Calculated properties

B$_{4}$Ba$_{5}$F$_{2}$O$_{12}$Zn$_{2}$ (C2/c)
functional: r2SCAN meta-GGA
dE_g/dP: 83.6 meV/GPa
calculated hydrostatic deformation potential of the gap (dE_g/dlnV): -5.66 eV
calculated change in the smallest direct energy gap per unit volumetric strain: -5.74 eV
bulk modulus (K): 67.6 GPa

Pnnm NiSb2(101) on R-3m CuAlO2(01-12)
functional: r2SCAN+rVV10
shortest distance across the interface: 2.91 angstrom
interface dipole: 0.156 eV

Pt$_{5}$SSe$_{4}$Te$_{5}$ (P3m1), biaxial ε$_{∥}$ = +1%, (0001) plane
functional: HSE12
calculated E$_{gap}$: 0.0 eV

delta3-MoN
functional: revPBE+D3
calculated E$_{gap}$: 0.0 eV
experimental value: band gap 0 eV (a metal, no gap)

BeBr$_{2}$Se$_{2}$Zn$_{2}$ (P$\bar{4}$2$_{1}$m)
functional: HSE06 hybrid DFT
ΔH$_{f}$: -1.0 eV per atom

GaPt$_{3}$Si$_{4}$Sr$_{2}$ (P$\bar{4}$m2)
functional: r2SCAN meta-GGA
absorptive part of the interband relative permittivity at 0.5 eV: 66
absorptive part of the interband relative permittivity at 0.75 eV: 34
absorptive part of the interband relative permittivity at 1 eV: 27
absorptive part of the interband relative permittivity at 1.25 eV: 22
absorptive part of the interband relative permittivity at 1.5 eV: 21
absorptive part of the interband relative permittivity at 2 eV: 12

Al$_{2}$SSn (I$\bar{4}$2d)
functional: WC
ΔH$_{f}$: -0.3 eV per atom

As$_{2}$Ga$_{3}$InP$_{2}$ (Pm), fixed InGa$_{3}$P$_{2}$Sb$_{2}$ cell
functional: HSE06 hybrid DFT
calculated E$_{gap}$: 0.4 eV

CsPb2InCl8 (P-1)
functional: r2SCAN+rVV10
distance to the convex hull: 46 meV/atom
cohesive energy E$_{c}$: 3.28 eV per atom
ρ: 4.59 g cm⁻³
SOC-corrected formation energy: -1.552 eV per atom

Ba$_{2}$NaO$_{12}$SrTa$_{2}$Ti$_{2}$ (R$\bar{3}$m)
functional: G0W0@r2SCAN
Fermi-level band narrowing in r2SCAN-based single-shot GW: 8 %
occupied quasiparticle bandwidth from one-shot GW on r2SCAN: 0.34 eV
G0W0 quasiparticle weight at the Fermi level (r2SCAN starting point): 0.56

famatinite (Cu$_{3}$S$_{4}$Sb), (110) slab
functional: RPBE
*CO adsorption energy ΔE from RPBE: -0.40 eV

ilmenite O$_{3}$SnZn, Cl substituting for O ($\mathrm{Cl_{O}}$), Δμ at the growth limit of lowest defect ΔH$_{f}$
functional: r2SCAN with HSE06 band edges
remark: further charges may be stable
ΔE$_{f}$(q = 0) with the Fermi energy at the VBM: 2.27 eV

PdPt9Sb2 (P4/mmm)
functional: r2SCAN meta-GGA
remark: metallic, and in good metals electrons carry most of the heat
ratio of bulk to shear moduli (K/G): 4.41
longitudinal elastic wave velocity (v$_{l}$): 3.90 km s⁻¹
v$_{t}$: 1.63 km s⁻¹
v$_{m}$: 1.84 km s⁻¹
characteristic Debye temperature Θ: 217 K
minimum lattice thermal conductivity κ$_{min}$: 0.62 W/mK

Cl$_{6}$KRuZn (P312)
functional: r2SCAN+rVV10
effective valence band density of states (300 K): 4.5e+20 per cm³
spacing between the uppermost valence band and the next one of like spin: 0.00 eV
energy offset to the valence-band maximum of the other spin channel: 0.34 eV

Ba$_{2}$CaGa$_{3}$Sn$_{4}$ (P$\bar{4}$m2)
functional: r2SCAN meta-GGA
L*: 80
redness (a*): 1
CIELAB b*: 2
CIELAB chroma C*: 2

Al$_{2}$HfNb$_{2}$ (P4/mbm)
functional: r2SCAN meta-GGA
volume-normalized absorption cross section of a small nanosphere in water (400–700 nm): 13 μm²/μm³
volume-normalized absorption cross section of a small nanosphere in water (700–1350 nm): 6.5 μm²/μm³

CeGeRh (Pnma)
functional: r2SCAN meta-GGA
Drude plasma frequency: 0.77 eV
square root of the mean-square Fermi velocity: 1.19 ×10⁵ m/s
ρ·λ: 117 ×10⁻¹⁶ Ω m²
lowest plasma frequency ω$_{p}$: 0.63 eV
maximum Drude plasma frequency: 0.96 eV
product of bulk resistivity and mean free path (ρ$_{0λ}$) along the optimal axis: 92.1 ×10⁻¹⁶ Ω m²

CrW (Imma)
functional: r2SCAN meta-GGA
total magnetic moment per atom: 0.0 μB/atom

Ge/MgTe$_{0.0625}$S$_{0.9375}$, pseudomorphic on GaAs(110)
functional: HSE06 with spin–orbit coupling
valence band offset (Ge relative to MgTe0.0625S0.9375): 2.46 eV
calculated bandgap of Ge: 0.711 eV
calculated bandgap of MgTe0.0625S0.9375: 3.64 eV

AuNiSn (Pnma)
functional: r2SCAN meta-GGA
L*: 78
redness (a*): 4
CIELAB b*: -1
CIELAB chroma C*: 4

NiPt$_{5}$Ti (P4/mmm)
functional: optB86b-vdW+SOC
total magnetic moment per atom: 0.0 μB/atom

amorphous Al65Si35 oxynitride with 50% N
functional: r2SCAN+rVV10
remark: a learned potential made the glass
minimum thermal conductivity κ$_{min}$ at 300 K from the Cahill model: 1.5 W/mK
Cahill-Pohl minimum thermal conductivity at high temperature: 2.1 W/mK
P-wave velocity V$_{P}$: 8.80 km s⁻¹
shear wave speed: 4.98 km s⁻¹

CaSi$_{2}$Te$_{6}$Y(100) slab (P2$_{1}$)
functional: r2SCAN+rVV10
remark: perhaps lowered by a distortion
surface formation energy: 0.4 J m⁻²

AgBiS$_{3}$Sn (P2$_{1}$/m), 119Sn Mössbauer spectrum
functional: r2SCAN+rVV10
isomer shift (IS) at the Sn site relative to CaSnO$_{3}$ or SnO$_{2}$: 3.76 mm/s
tin quadrupole splitting Δ: -0.51 mm/s
electric field gradient V$_{zz}$ at Sn: 6.09 ×10²¹ V/m²
asymmetry parameter η of the Sn EFG tensor: 0.17

CoNi (R$\bar{3}$m)
functional: RPA@PBEsol
remark: doubtful: it includes the strain energy of another functional's geometry
ΔE relative to P4/mmm: -0.43 meV/atom

Sr6Mn3FeO14 (Amm2)
functional: r2SCAN+U
manganese 3d occupation number per atom: 4.8
mean energy of the filled manganese 3d states measured from the Fermi level: -4.27 eV
iron 3d occupation number per atom: 5.6
mean energy of the filled iron 3d states measured from the Fermi level: -5.88 eV
oxygen 2p occupation number per atom: 5.1
mean energy of the filled oxygen 2p states measured from the Fermi level: -2.43 eV

HgNa$_{2}$Se$_{4}$Sn (I$\bar{4}$2m)
functional: HSE06 hybrid DFT
calculated minimum direct band gap: 2.305 eV

AgO$_{4}$S (I$\bar{4}$)
functional: r2SCAN meta-GGA
distance to the convex hull: 20 meV/atom
cohesive energy E$_{c}$: 3.86 eV per atom
ρ: 4.19 g cm⁻³

Ag$_{2}$Zr(001) slab (I4/mmm), Ag termination above Zr
functional: r2SCAN meta-GGA
surface formation energy: 1.5 J m⁻²

La$_{6}$SeSi$_{2}$Te$_{3}$ (C2/m)
functional: r2SCAN+rVV10
44 component of the elastic stiffness tensor in Voigt notation: 63.6 GPa
55 component of the elastic stiffness tensor in Voigt notation: 28.7 GPa
66 component of the elastic stiffness tensor in Voigt notation: 23.9 GPa
15 component of the elastic stiffness tensor in Voigt notation: 18.0 GPa
25 component of the elastic stiffness tensor in Voigt notation: -10.5 GPa
35 component of the elastic stiffness tensor in Voigt notation: -8.8 GPa

Mo$_{5}$Ta$_{4}$W (P4/mmm)
functional: r2SCAN meta-GGA
Drude plasma frequency: 7.17 eV
square root of the mean-square Fermi velocity: 8.35 ×10⁵ m/s
ρ·λ: 8.48 ×10⁻¹⁶ Ω m²
lowest plasma frequency ω$_{p}$: 6.64 eV
maximum Drude plasma frequency: 7.41 eV
product of bulk resistivity and mean free path (ρ$_{0λ}$) along the optimal axis: 7.87 ×10⁻¹⁶ Ω m²

Ag$_{18}$Al$_{8}$BIn$_{9}$O$_{36}$ (P$\bar{3}$m1)
functional: r2SCANh
calculated E$_{gap}$: 1.8 eV